DFT results

hexagonal CaO (P6$_3$/mmc), +0.75% biaxial strain in the (0001) plane by r2SCAN (remark: without LO-TO splitting) -> highest zone-center phonon 529 cm⁻¹; vs measured: unstrained CaO (Fm-3m): highest zone-centre phonon 295 cm⁻¹ (infrared dielectric response)
half-Heusler HfIrBi (F-43m), electrons by r2SCAN with spin–orbit coupling (remark: The undoped crystal's own electrons and holes change the coefficient by 10 μV/K or more up to 10¹⁹ per cm³ at 300 K, up to 10¹⁹ at 600 K and up to 10¹⁹ at 900 K, and the second set's often at heavier doping and lower temperature too. Those values hang on the gap, and on giving electrons and holes the same relaxation time. HSE06 gives these bands no gap) -> Seebeck coefficient at 600 K (doping 1e+18 per cm³) -30 μV/K, Seebeck coefficient at 600 K (doping 1e+19 per cm³) -68 μV/K, Seebeck coefficient at 600 K (doping 1e+20 per cm³) -68 μV/K
Mg3MnSe4 (Pmn21), at 300 K by r2SCAN+rVV10 -> cubic forces at classical thermal displacements percent of harmonic 22, four phonon percent of heat carrying phonons scattering 19, tunnelling percent of conductivity 1
orthorhombic Sr$_3$InAs$_3$ (Cmce) by r2SCAN+rVV10 -> energy above hull 46 meV/atom, cohesive energy 3.70 eV/atom, density 4.73 g/cm³
Hf$_{0.75}$Zr$_{0.25}$B$_2$ (P6/mmm), random substitutional alloy by r2SCAN -> mixing energy 0.9 meV/atom, interaction parameter 0.014 eV per shared site, density 9.89 g/cm³, volume above Vegard's law 0.0 %
orthorhombic V$_4$O$_9$ (Pnma), +1% uniaxial strain along [010] by r2SCAN (remark: doubtful: the average over energy may be far from the value at the Fermi level itself, and can even change the other way) -> density of states within about 0.4 eV of the Fermi level 0.178 states/eV per atom
(021) orthorhombic ThGe$_2$ surface (Cmcm) by r2SCAN -> surface energy 0.86 J/m²
tetragonal spinel LiZnNbO$_4$ (P4$_3$22) by HSE06 -> calculated least direct gap 4.72 eV, calculated band gap with spin-orbit coupling 4.58 eV
Cu2CoSiS4 (Pmn21) by r2SCAN -> volume 17.6 Å³ per atom; vs measured: Cu2CoSiS4 (I-42m): volume 17.87 Å³/atom (diffraction)
tetragonal RbGdSi(CN$_2$)$_4$ (I$\bar{4}$) by an estimate of Ce³⁺'s light (PBEsol ΔSCF and a learned potential's force constants, scaled to measurement) -> estimated energy of Ce³⁺'s 5d-4f emission 3.03 eV
orthorhombic VMo$_2$NbC$_4$ (Cmmm) by HSE12s -> volume 9.9 Å³ per atom
single-layer Sb$_2$Te$_3$ contacted by In (101) by r2SCAN+rVV10 -> unrelaxed work of separation 0.486 J/m², spacing 3.03 Å, work function of the contact 3.92 eV, change of vacuum level on adding the sheet 0.323 eV
monoclinic Ca$_5$Ni$_2$ (C2/c) by r2SCAN -> mean Bader basin volume (Ca) 19.4 Å³, mean Bader basin volume (Ni) 52.0 Å³
monoclinic MnSe$_3$O$_9$ (Cc) by r2SCAN+U -> magnetic moment 0.00 μB per atom
orthorhombic LaBN (Cmcm) by HSE06 -> calculated band gap 0.00 eV
trirutile Fe$_2$TeO$_6$ by r2SCAN+U -> electron mass (in the ab plane) 2.9 m_e, electron mass (along c) 5.8 m_e
orthorhombic Sc$_4$As$_3$Se (Cmmm), S substituting for Se (SSe), 1 in 4 by r2SCAN -> substitution energy -0.44 eV
K3Nb(O2)4 (I-42m) by HSE06 -> calculated band gap 4.63 eV
trigonal SrRuIrO$_6$ (P312), at 600 K by r2SCAN -> median speed (heat carriers along the best direction) 1.9 km/s, median lifetime (heat carriers along the best direction) 4.4 ps
orthorhombic CaTiO$_3$ (Imma) by r2SCAN shifted to the HSE06 gap -> refractive index at long wavelengths 2.23, electronic permittivity 4.96, refractive index at 589 nm 2.31, birefringence at long wavelengths 0.016, birefringence at 589 nm 0.018, Abbe number 19; vs measured: CaTiO3 (Pnma): electronic permittivity 5.7 (single crystal, infrared reflectivity fit); CaTiO3 (perovskite, Pnma): size of the birefringence 0.017 (at 589 nm); CaTiO3 (perovskite, orthorhombic, Pnma): refractive index 2.38 (at 589 nm)
NiTaO4 (I41md) by r2SCAN+U -> shear modulus 90.8 GPa, Young's modulus 235 GPa, Poisson ratio 0.29, density 7.83 g/cm³, hydrostatic bulk modulus 188 GPa, universal anisotropy index 1.4
CrSb (10$\bar{1}$0)/V$_2$MoO$_8$ (010) by r2SCAN+rVV10 (remark: this method failed a lab check: work of separation) -> work of separation 0.787 J/m²
monoclinic CoBr$_3$ (C2/m) by r2SCAN+U+rVV10 -> site moments (Co) 2.40 μB
cubic Ba$_6$SnS$_8$ (Fm$\bar{3}$m) by SCAN -> hole mass (harmonic mean over directions) 0.870 m_e